hybrid DFT (HSE06) predicts that a Ba atom occupying an Au lattice site in La3Au3Bi4 (space group I-43d) has a (+1/0) thermodynamic transition level above the valence band edge of 0.77 eV and a (+1/0) thermodynamic transition level below the conduction band edge of 0.00 eV.
DFT (r2SCAN) gives LiRh2Si (space group Immm) a cell parameter a of 4.061 Å, a length of lattice vector b of 4.062 Å, a cell length c of 5.741 Å, a crystal density of 8.445 g/cm³, a mean distance to the closest neighbouring atom of 2.486 Å and an average distance d_avg from Si to the 8 nearest atoms of 2.487 Å.
r2SCAN+rVV10 gives SnAsS (space group P-3m1) a volume of 24.4 Å^3/atom.
DFT (r2SCAN) gives UCoAs2 (space group P4/nmm) a magnetic moment of 0.14 μ_B/atom. As measured, UCoAs2 (P4/nmm) has a net moment of 0.45 μB/atom (roughly).